Simulation summary

When HgN3 (P21/c) is measured, b = 12.591 Å (diffraction, on the paper's own axes). With HSE06+D3, we obtain for HgN3 (P21/c) (at 2 GPa) (remark: doubtful: two programs disagree under rev-vdW-DF2) a lattice constant b of 12.38 Å, a shortest distance from Hg to its first shell of neighbours of 2.174 Å and a longest distance from Hg to its first shell of neighbours of 2.174 Å.
Calculations on sodium at the calcium position (NaCa) in aragonite calcium carbonate (in the growth environment that most promotes this defect) with r2SCAN with HSE06 band edges (remark: further charges may be stable) yield a formation energy with Fermi level at valence band top (charge 0) of 1.00 eV and a formation energy with Fermi level at valence band top (charge -1) of 2.55 eV.